Computed values

compound & space group & case & method & remark & result & experimental value \\
\hline
ZnGa$_{2}$GeN$_{4}$ & I$\bar{4}$2m, No. 121 & - & r2SCAN & - & lattice thermal conductivity in its best direction at 300 K by the Boltzmann equation in r2SCAN 88.58 W/(m K) & - \\
BiCrSe$_{2}$ & P2$_{1}$/m, No. 11 & - & r2SCAN+rVV10 & - & computed band gap 0.00 eV & - \\
CaYZn$_{2}$ & P4/mmm, No. 123 & - & r2SCAN & - & unscreened plasma energy of free electrons 4.17 eV; least unscreened plasma energy over polarisations 3.57 eV; lowest plasmon 12.33 eV; sunlight absorbed by an opaque piece 41 %; daylight through a 10 nm film 33 %; width of hyperbolic range 0.00 eV & - \\
WCrMnGa & F$\bar{4}$3m, No. 216 & - & r2SCAN & - & electrons per atom (filled shells, W 5d) 4.9; band centre from the Fermi level (filled shells, W 5d) -3.37 eV; electrons per atom (filled shells, Cr 3d) 5.3; band centre from the Fermi level (filled shells, Cr 3d) -2.39 eV; electrons per atom (filled shells, Mn 3d) 5.9; band centre from the Fermi level (filled shells, Mn 3d) -2.36 eV & - \\
amorphous Hf2Si2O5N2 & - & O on N's site, mean over sites, Fermi level at the valence band's top, against O2 molecules and N2 molecules & r2SCAN & the same calculation in HSE06 failed its lab check in oxides; a learned potential made the glass & formation energy (charge +1) -4.41 eV; formation energy (charge 0) -1.53 eV; formation energy (charge -1) 1.49 eV & - \\
BaBeB5 & P4mm & - & r2SCAN & - & net moment 0.00 μB per atom & - \\
sodium trifluorocuprate & P2$_{1}$/c, No. 14 & - & r2SCAN shifted to the HSE06 gap & - & refractive index at long wavelengths 1.53; electronic permittivity 2.33; refractive index at 589 nm 1.55; birefringence at long wavelengths 0.043; birefringence at 589 nm 0.051; Abbe number 27 & - \\
Fr$_{3}$OsH$_{7}$ & Fmm2, No. 42 & - & r2SCAN & - & electron density of states mass 0.45 m_e; effective density of conduction states at 300 K 7.7e+18 per cm³; distance to the next conduction band 0.36 eV; hole mass 9.6 m_e; hole density of states mass 12 m_e; effective density of valence states at 300 K 1.1e+21 per cm³ & - \\
Ba$_{4}$ZnTiTa$_{2}$O$_{12}$ & I4$_{1}$/amd, No. 141 & - & r2SCAN & - & electron density of states mass 4.1 m_e; effective density of conduction states at 300 K 2.1e+20 per cm³; distance to the next conduction band 0.00 eV; hole mass 0.80 m_e; hole density of states mass 3.1 m_e; effective density of valence states at 300 K 1.3e+20 per cm³ & - \\
MgTiCuZn & F$\bar{4}$3m, No. 216 & under biaxial strain of +3% in the (110) plane, other dimensions fixed & HSE06 & without LO-TO splitting & top optical phonon 272 cm⁻¹ & - \\
Ba$_{3}$Sb$_{2}$O$_{6}$ & P$\bar{1}$, No. 2 & - & r2SCAN & - & hole mass (at 18° from the normal to the ac plane) 6.8 m_e; hole mass (at 14° from [1−11]) 13 m_e; hole mass (at 22° from a) 17 m_e & - \\
B2 zirconium cobalt & - & - & HSE06+D3 & - & energy of formation -0.45 eV per atom & formation enthalpy -71.6 kJ/mol, or -0.371 eV/atom (298 K, direct synthesis calorimetry) \\
Sn3GeTe4 & R3m & - & r2SCAN & - & Frohlich coupling (hole) 0.17; Frohlich coupling (electron) 0.27 & - \\
AsS$_{2}$ & P2$_{1}$, No. 4 & Cl$_{\mathrm{S}}$ center, Wyckoff position 2a (0.32, 0.51, 0.44) & r2SCAN+rVV10 with HSE06 band edges & - & transition level above valence band (+1/-1) 1.11 eV; transition level below conduction band (+1/-1) 0.95 eV & - \\
Sr$_{2}$Au$_{4}$GeSb$_{3}$ & P$\bar{4}$m2, No. 115 & - & r2SCAN+rVV10 & - & volume 24.4 Å³ per atom & - \\
Sr$_{2}$Ni$_{2}$Ru$_{2}$Si$_{3}$Ge & C2, No. 5 & biaxial ε$_{∥}$ = -0.75%, (001) plane & HSE06 & - & volume 17.3 Å³ per atom & - \\
Mg3Fe2O5 & P-1 & - & r2SCAN+SOC & - & orbital moments (spins along [0.47 1 0.24], Fe) 0.054 μB; orbital moments (spins along [1 −0.47 −0.27], Fe) 0.051 μB & - \\
Ge$_{2}$Sb$_{2}$Se$_{5}$ & P$\bar{3}$m1, No. 164 & mobile electrons & r2SCAN+SOC & The undoped crystal's own electrons and holes change the coefficient by 10 μV/K or more up to 10¹⁹ per cm³ at 600 K and up to 10¹⁹ at 900 K, and the second set's often at heavier doping and lower temperature too. Those values, of which some even have their sign reversed, hang on the gap, and on giving electrons and holes the same relaxation time. r2SCAN usually makes a gap too narrow. HSE06 gives these bands a gap of 0.38 eV & Seebeck coefficient at 300 K (doping 1e+18 per cm³) -309 μV/K; Seebeck coefficient at 300 K (doping 1e+19 per cm³) -148 μV/K; Seebeck coefficient at 300 K (doping 1e+20 per cm³) -57 μV/K & - \\
MgLi$_{2}$SnSe$_{4}$ & I$\bar{4}$, No. 82 & - & PBEsol & - & energy of formation -0.91 eV per atom & - \\
Zr$_{5}$Si$_{2}$As$_{2}$ & Cmce, No. 64 & - & r2SCAN & - & density 6.40 g/cm³; energy above competing phases -31 meV/atom; cohesive energy 5.97 eV/atom; states at Fermi level 0.31 per eV per atom & - \\
Co2Rh5Pt5 & C2/m & - & r2SCAN+SOC & - & magnetic anisotropy constant 0.94 MJ/m³; magnetic anisotropy energy 0.50 meV per magnetic atom; magnetic anisotropy field 3.8 T; magnetic hardness parameter 1.75; bound on the energy product 77 kJ/m³; spin magnetisation 0.62 T & - \\
Ca$_{3}$Au$_{2}$Pb$_{3}$ & P$\bar{6}$2m, No. 189 & - & r2SCAN & - & colour CIELAB (L*) 85; colour CIELAB (a*) 5; colour CIELAB (b*) 13; colour CIELAB (C*) 14 & - \\
Li2YbNb2O7 & Imm2 & - & r2SCAN & - & plasma frequency 1.75 eV; rms Fermi velocity 1.44 ×10⁵ m/s; resistivity times mean free path 59.4 ×10⁻¹⁶ Ω m²; lowest plasma frequency 0.02 eV; highest plasma frequency 2.21 eV; resistivity times mean free path along best axis 38.9 ×10⁻¹⁶ Ω m² & - \\
sodium tetrachloroindate & P2/c, No. 13 & temperature: 300, carriers: electrons, doping: 19 & phonons at Γ and the response to a field (r2SCAN+rVV10) & - & static permittivity, as AMSET was given it 6.8; polar phonon's effective energy 25 meV & - \\
W$_{2}$Al$_{5}$ & P4/mbm, No. 127 & (100) facet, 4.6 Å thick & PBEsol & - & surface energy 2.15 J/m² & - \\
Ba$_{3}$MnUS$_{6}$ & R$\bar{3}$c, No. 167 & - & r2SCAN+rVV10 & - & bulk modulus 56 GPa & - \\
Be$_{2}$Si$_{2}$As$_{3}$P & C2, No. 5 & - & r2SCAN+SOC & - & undoped conductivity over relaxation time (best conducting, 600 K) 6.4e-05 ×10¹⁸ per Ω m s; undoped conductivity over relaxation time (best conducting, 900 K) 0.0061 ×10¹⁸ per Ω m s; undoped conductivity over relaxation time (second, 600 K) 4.5e-05 ×10¹⁸ per Ω m s; undoped conductivity over relaxation time (second, 900 K) 0.0049 ×10¹⁸ per Ω m s; undoped conductivity over relaxation time (third, 600 K) 4.4e-05 ×10¹⁸ per Ω m s; undoped conductivity over relaxation time (third, 900 K) 0.0048 ×10¹⁸ per Ω m s & - \\
Ru4AlGe3 & R3 & - & r2SCAN & - & computed band gap 0.00 eV & - \\
Cd2MgS3 & Cc & - & HSE06 & - & computed smallest direct gap 2.740 eV & - \\
CsCoScSe$_{3}$ & Cmcm, No. 63 & - & r2SCAN+rVV10 & - & field gradient Vzz (Cs) 7.72 ×10²¹ V/m²; field gradient's asymmetry (Cs) 0.53; quadrupole coupling size (Cs) 0.640 MHz; highest NQR line (Cs) 0.133 MHz; field gradient Vzz (Co) -0.82 ×10²¹ V/m²; field gradient's asymmetry (Co) 0.71 & - \\
GeSiC & P3m1, No. 156 & external pressure of 3 GPa & r2SCAN-L & - & density of states within about 0.2 eV of the Fermi level 0.183 states/eV per atom & - \\
HfIrPd$_{2}$ & P4/mmm, No. 123 & - & r2SCAN & - & volume 15.6 Å³ per atom & - \\